Simulation summary

r2SCAN+U predicts that triclinic V3Pb5O13 (P-1, #2) has a max. atomic moment of 0.43 Bohr magnetons, a saturation magnetisation μ_0M_s of 0.00 T and an energy of the lowest non-ferromagnetic order relative to the ferromagnetic state of -8 meV per magnetic atom. DFT (r2SCAN) gives orthorhombic Mo2MgN4 (Pmma, #51) (remark: the magnetic order is undecided) a max. atomic moment of 0.15 Bohr magnetons, a saturation magnetisation μ_0M_s of 0.12 T, an absolute value of the spin polarization at EF of 25 % and an energy of the lowest non-ferromagnetic order relative to the ferromagnetic state of 3 meV per magnetic atom. DFT (r2SCAN) predicts that hexagonal AlFe3Zr2 (P6_3/mmc, #194) has a max. atomic moment of 2.33 Bohr magnetons, a saturation magnetisation μ_0M_s of 0.00 T, an absolute value of the spin polarization at EF of 0.00 % and an energy of the lowest non-ferromagnetic order relative to the ferromagnetic state of -15 meV per magnetic atom. r2SCAN+U predicts that tetragonal InCoCuO4 (P4_122, #91) has a max. atomic moment of 0.64 Bohr magnetons, a saturation magnetisation μ_0M_s of 0.00 T and an energy of the lowest non-ferromagnetic order relative to the ferromagnetic state of -5 meV per magnetic atom. DFT (r2SCAN) predicts that orthorhombic FeLaO3 (Cmcm, #63) has a max. atomic moment of 3.56 Bohr magnetons and a saturation magnetisation μ_0M_s of 0.25 T. When FeLaO3 (orthoferrite (perovskite), Pnma) is measured, the saturation magnetisation is 0.00829 T (298 K, weak net moment of canted antiferromagnet). When FeLaO3 (orthorhombic perovskite, Pnma) is measured, the ordered moment is 4.6 μB (for Fe). r2SCAN+rVV10 predicts that MoTcBr7 (P-1) has a max. atomic moment of 2.12 Bohr magnetons and a saturation magnetisation μ_0M_s of 0.00 T. r2SCAN+U gives monoclinic Ir2MnO5 (C2/c, #15) a max. atomic moment of 3.82 Bohr magnetons, a saturation magnetisation μ_0M_s of 0.00 T, an absolute value of the spin polarization at EF of 0.00 % and an energy of the lowest non-ferromagnetic order relative to the ferromagnetic state of -11 meV per magnetic atom. DFT (r2SCAN) predicts that fct PtCo has a max. atomic moment of 2.20 Bohr magnetons, a saturation magnetisation μ_0M_s of 1.07 T, an absolute value of the spin polarization at EF of 59 % and an energy of the lowest non-ferromagnetic order relative to the ferromagnetic state of 25 meV per magnetic atom. Experiment gives PtCo (P4/mmm) an ordered moment of 1.7 μB (for Co, on a powder) and a net moment of 1.2 μB/atom. DFT (PBEsol) gives Ti2Co3RhIn2 (P4/nmm) (remark: the magnetic order is undecided) a max. atomic moment of 0.80 Bohr magnetons, a saturation magnetisation μ_0M_s of 0.21 T, an absolute value of the spin polarization at EF of 69 % and an energy of the lowest non-ferromagnetic order relative to the ferromagnetic state of 3 meV per magnetic atom. r2SCAN+rVV10 gives Cu2SnO5 (P63/mmc) a max. atomic moment of 0.84 Bohr magnetons, a saturation magnetisation μ_0M_s of 0.00 T and an energy of the lowest non-ferromagnetic order relative to the ferromagnetic state of -62 meV per magnetic atom. r2SCAN+U predicts that hexagonal RhFeO3 (P6_3/mmc, #194) (remark: the magnetic order is undecided) has a max. atomic moment of 3.76 Bohr magnetons, a saturation magnetisation μ_0M_s of 0.36 T and an energy of the lowest non-ferromagnetic order relative to the ferromagnetic state of -262.5 meV per magnetic atom. r2SCAN+U gives Mn2FeCr3O8 (R-3m) a max. atomic moment of 4.00 Bohr magnetons, a saturation magnetisation μ_0M_s of 0.00 T and an energy of the lowest non-ferromagnetic order relative to the ferromagnetic state of -66 meV per magnetic atom. Measurements on MnFe0.5Cr1.5O4 (alloy, spinel, Fd-3m) find a saturation moment per atom of 0.111 μB. DFT (r2SCAN) gives triclinic Ta7CrZn8O28 (P1, #1) (remark: the magnetic order is undecided) a max. atomic moment of 0.82 Bohr magnetons, a saturation magnetisation μ_0M_s of 0.02 T and an energy of the lowest non-ferromagnetic order relative to the ferromagnetic state of 0.0 meV per magnetic atom. r2SCAN+U predicts that tetragonal CoF3 (I4/mcm, #140) has a max. atomic moment of 3.09 Bohr magnetons, a saturation magnetisation μ_0M_s of 0.00 T and an energy of the lowest non-ferromagnetic order relative to the ferromagnetic state of -212 meV per magnetic atom. When CoF3 (R-3c) is measured, the ordered moment is 4.4 μB (for Co, 4.2 K). hybrid DFT (HSE06) gives monoclinic ZnCu8Sr7O16 (Cm, #8) a max. atomic moment of 0.65 Bohr magnetons, a saturation magnetisation μ_0M_s of 0.00 T and an energy of the lowest non-ferromagnetic order relative to the ferromagnetic state of -146 meV per magnetic atom. DFT (r2SCAN) gives triclinic Ir2SrO5 (P-1, #2) a max. atomic moment of 0.49 Bohr magnetons, a saturation magnetisation μ_0M_s of 0.00 T and an energy of the lowest non-ferromagnetic order relative to the ferromagnetic state of -11 meV per magnetic atom.